Simulation summary

* Nb3B2 in P4/mbm, ε_biax = +2.4% in the (001) plane: DFT (PBEsol) volume 12.8 Å³/atom
* HfSn2S6 in C2/m: MACE-MPA-0+D3(BJ) (machine-learned potential) volume 22.0 Å³/atom
* WO3 (tungstia) in Pbcm: DFT (r2SCAN) volume 14.0 Å³/atom; vs experimental value: WO3 (P21/c): volume 13.22 Å³/atom (diffraction)
* Nb4MoGe3 in I4/mcm: DFT (r2SCAN) volume 16.3 Å³/atom
* Ag5Cu4 in I4/mmm: PET-OMat-S (machine-learned potential) volume 15.1 Å³/atom
* CsK2Sc(PO4)2 in P-3m1: r2SCAN+rVV10 volume 14.5 Å³/atom; vs experimental value: volume 14.72 Å³/atom (293 K, diffraction)
* Zr4N2O5 in I4cm, ε_biax = -2% in the (110) plane: DFT (PBEsol) volume 11.5 Å³/atom
* C49 hafnium disilicide: DFT (r2SCAN) volume 16.2 Å³/atom; vs experimental value: volume 16.23 Å³/atom (diffraction)
* Sn6STe5 in P-3m1, ε_biax = -1.5% in the (10-10) plane: r2SCAN+SOC volume 30.3 Å³/atom
* FeAs2S4 in Pnma: DFT (r2SCAN) volume 20.9 Å³/atom
* Nb4VN5 in P6_3/mmc: DFT (r2SCAN) volume 10.5 Å³/atom
* Sn4ZnTe5 in I4: DFT (r2SCAN) volume 31.1 Å³/atom
* MoPdTe4 in P2_1/c: DFT (PBEsol) volume 23.5 Å³/atom
* AgGeO(AsO4) in C2/c: DFT (r2SCAN) volume 11.5 Å³/atom
* RbCsAu4P2 in I-4m2: rev-vdW-DF2 volume 33.1 Å³/atom
* BaNd2CuO5 in P4/mbm: r2SCAN0 volume 14.4 Å³/atom; vs experimental value: volume 14.52 Å³/atom (diffraction)
* K2NaGeOF5 in I4mm: DFT (r2SCAN) volume 13.8 Å³/atom
* TiNi6Bi in P4/mmm: SG4 volume 12.4 Å³/atom
* CaIrO3-type Al2O3 in Cmcm, at 1.5 GPa: PET-MAD-S 1.6 (machine-learned potential) volume 8.1 Å³/atom; vs experimental value: Al2O3 (R-3c) at ambient pressure: volume 8.50 Å³/atom (diffraction)
* Y6SiAs2Se3 in C2/m: DFT (r2SCAN) volume 24.5 Å³/atom
* BaLa3Mn4O12 in I4/mmm: DFT (r2SCAN) volume 11.8 Å³/atom
* Sc2Pt2Al in C2/c: DFT (r2SCAN) volume 18.3 Å³/atom
* Pd2AgSn in P4/mmm: DFT (PBEsol) volume 16.4 Å³/atom
* BaCd2CuO4 in Amm2: DFT (r2SCAN) volume 17.0 Å³/atom
* HfAuCu in P4/nmm: PET-OMat-S (machine-learned potential) volume 17.1 Å³/atom
* ZrAs2 (zirconium diarsenide) in I4/mcm: DFT (r2SCAN) volume 19.8 Å³/atom; vs experimental value: ZrAs2 (Pnma): volume 18.87 Å³/atom (diffraction)
* Ag3AsO4 (trisilver arsenate) in P-43n, spin polarization neglected: r2SCAN+rVV10 volume 14.2 Å³/atom; vs experimental value: Ag3AsO4 (P-43n): volume 14.31 Å³/atom (diffraction)
* SrPtGe2 in R-3m: DFT (r2SCAN) volume 21.8 Å³/atom
* HfPdNi2Ge2 in P4mm, ε_biax = +3% in the (001) plane: DFT-LDA volume 14.3 Å³/atom
* Al3As2Sb in Imm2: DFT (r2SCAN) volume 24.9 Å³/atom
* Rb2GeOSeS in C2/m: r2SCAN+rVV10 volume 28.2 Å³/atom
* La6Ru2RhAu in R3: DFT (r2SCAN) volume 30.2 Å³/atom